Calculated properties

With LAK, we obtain for monoclinic Ni2PdCoSi4 (space group Pm) (+3% biaxial strain in the (001) plane, other dimensions held) a computed VBM–CBM gap of 0.0 eV. Calculations on orthorhombic WOF3 (space group Cmcm) (+2.4% biaxial strain in the (100) plane) with HSE06 hybrid DFT yield a computed VBM–CBM gap of 0.0 eV. Calculations on tetragonal HgGa3Ti4 (space group I4/mmm) (on the lattice of Ti4Cu3Hg) with HSE06 hybrid DFT yield a computed VBM–CBM gap of 0.0 eV. Calculations on hexagonal TbCsS2 (space group P6_3/mmc) with HISS yield a computed VBM–CBM gap of 3.4 eV. Calculations on CaTiTeO6 (space group P312) with HSE06 hybrid DFT yield a computed VBM–CBM gap of 4.3 eV. With HSE06 hybrid DFT, we obtain for monoclinic MnMgCaO4F (space group C2/c) a computed VBM–CBM gap of 3.5 eV. With r2SCAN+rVV10, we obtain for monoclinic Ga3Cu3Te4Se2 (space group C2) a computed VBM–CBM gap of 0.7 eV. With HSE06 hybrid DFT, we obtain for tetragonal NiGeTaO6 (space group P4_2nm) a computed VBM–CBM gap of 1.7 eV. Calculations on rhombohedral lanthanum aluminum oxide (+1.6% uniaxial strain along [0001]) with HSE06 hybrid DFT yield a computed VBM–CBM gap of 5.3 eV. In experiments on unstrained LaAlO3 (R-3c), the band gap is 5.6 eV (single crystal, optical measurement). Calculations on rhombohedral CrCe3Rb3Se8 (space group R-3m) with r2SCAN+rVV10 yield a computed VBM–CBM gap of 0.0 eV. With HSE06 hybrid DFT, we obtain for rhombohedral PaHgTl2I6 (space group R3) a computed VBM–CBM gap of 3.1 eV. With r2SCAN+rVV10, we obtain for rhombohedral C19H9F6O3P (space group R-3c) a computed VBM–CBM gap of 2.0 eV. Calculations on triclinic OsKONBr5 (space group P-1) with r2SCAN+rVV10 yield a computed VBM–CBM gap of 0.7 eV. Calculations on monoclinic C14H10Cl2N2 (space group P2_1/c) with HSE06 hybrid DFT yield a computed VBM–CBM gap of 2.9 eV. With r2SCAN meta-GGA, we obtain for IrB (space group Cmcm) (-1.5% biaxial strain in the (010) plane) a computed VBM–CBM gap of 0.0 eV. Calculations on trigonal Hf3C2N (space group P-3m1) with HSEsol+SOC yield a computed VBM–CBM gap of 0.0 eV. With HSE06 hybrid DFT, we obtain for ZrCl (space group R-3m) a computed VBM–CBM gap of 0.0 eV. With HSE06 hybrid DFT, we obtain for Pd2AuTe6 (space group P-31m) (-1.2% biaxial strain in the (0001) plane) a computed VBM–CBM gap of 0.0 eV. With r2SCAN+U, we obtain for cubic ZrMn4Ag3O12 (space group Im-3) a computed VBM–CBM gap of 0.0 eV. With rVV10, we obtain for orthorhombic C2H10N2O5 (space group P2_12_12) (+2.4% biaxial strain in the (100) plane, other dimensions held) a computed VBM–CBM gap of 3.3 eV. With HSE06 hybrid DFT, we obtain for monoclinic ZnLaSrSbO6 (space group Pc) a computed VBM–CBM gap of 4.3 eV. With HSE06 hybrid DFT, we obtain for rhombohedral InGa2B2Bi5 (space group R3m) a computed VBM–CBM gap of 0.0 eV. With HSE06+D3, we obtain for C18H10Br2N2 (space group P21/c) a computed VBM–CBM gap of 2.9 eV. With HSE06 hybrid DFT, we obtain for tetragonal Eu2H2BrCl (space group P4mm) a computed VBM–CBM gap of 2.4 eV. With DD-RSH-CAM, we obtain for rhombohedral elemental nitrogen (space group R-3c) (+2.4% shear strain between [1-100] and [11-20]) a computed VBM–CBM gap of 14.9 eV. As measured, N2 (Pa-3) has an optical gap of 8.5 eV (film, 6 K, VUV absorption). Calculations on hexagonal AlCd3B8 (space group P6/mmm) with HSE06 hybrid DFT yield a computed VBM–CBM gap of 0.0 eV. Calculations on CaBi4Si3O13 (space group P63) with r2SCAN meta-GGA yield a computed VBM–CBM gap of 4.0 eV. Calculations on tetragonal CuTlS (space group P4/nmm) with HSE06 hybrid DFT yield a computed VBM–CBM gap of 0.8 eV. Calculations on tetragonal HgW8 (space group I4/mmm) (+3.6% uniaxial strain along [001], other dimensions held) with HSE06 hybrid DFT yield a computed VBM–CBM gap of 0.0 eV. With HSE06 hybrid DFT, we obtain for trigonal RuNiSbO6 (space group P-31c) a computed VBM–CBM gap of 2.2 eV. With HSE06 hybrid DFT, we obtain for orthorhombic PtRb2Se2 (space group Immm) a computed VBM–CBM gap of 2.0 eV. With HSE06 hybrid DFT, we obtain for Mn2Rh3Ge (space group P-3m1) (at 6 GPa) a computed VBM–CBM gap of 0.0 eV.